Simulation summary

cubic NiP2 in #205; r²SCAN; lowest optical phonon at the zone centre (negative if imaginary) 170.6 cm⁻¹; mean linear thermal expansion coefficient at 300 K 7.153 10⁻⁶/K; mean Grüneisen parameter at 300 K 1.314; heat capacity at constant pressure at 300 K 62.31 J/(mol K); entropy at 298.15 K 55.98 J/(mol K); vs experimental value: heat capacity 66.96 J/(mol K) (cubic pyrite type, ceramic, 303.64 K, calorimetry with 4He cooling); NiP2 (C2/c): standard entropy 73.3 J/(mol K) (298 K)
PPa6S5 in #12; r²SCAN; energy above hull 0.0 meV/atom; cohesive energy 6.40 eV/atom; states at Fermi level 1.45 per eV per atom; unenhanced Sommerfeld coefficient 41.0 mJ/(mol K²); density 10.36 g/cm³; formation energy with spin-orbit coupling -1.721 eV/atom
Co5Pd2 in C2/m; PBEsol+DMFT; electronic heat capacity coefficient γ 176.82 mJ/(mol K²)
NbS2 in #187; PBEsol+DMFT; electronic heat capacity coefficient γ 7.821 mJ/(mol K²); vs experimental value: NbS2 (phase not stated): Sommerfeld coefficient 10.71 mJ/(mol K²)